α-germanium monosulfide, gap: HSE06, wavelength: 589, thickness: 500 | r2SCAN+rVV10 with independent particles and HSE06's gap | difference in optical absorption threshold between polarizations 0.48 eV | α(589 nm) 0.38 per μm | photovoltaic efficiency limit for an absorber thickness of 500 nm 14.8 % | ion-clamped dielectric constant within the independent-particle approximation (IPA) 10.34 [experimental value: electronic permittivity 14.8 (along c)]
MoSi2-type OsAl$_{2}$ | r2SCAN with independent particles and HSE06's gap | difference in optical absorption threshold between polarizations 0.07 eV | ion-clamped dielectric constant within the independent-particle approximation (IPA) 13.35 | photovoltaic efficiency limit for an absorber thickness of 500 nm 6.4 % | α(589 nm) 0.00 per μm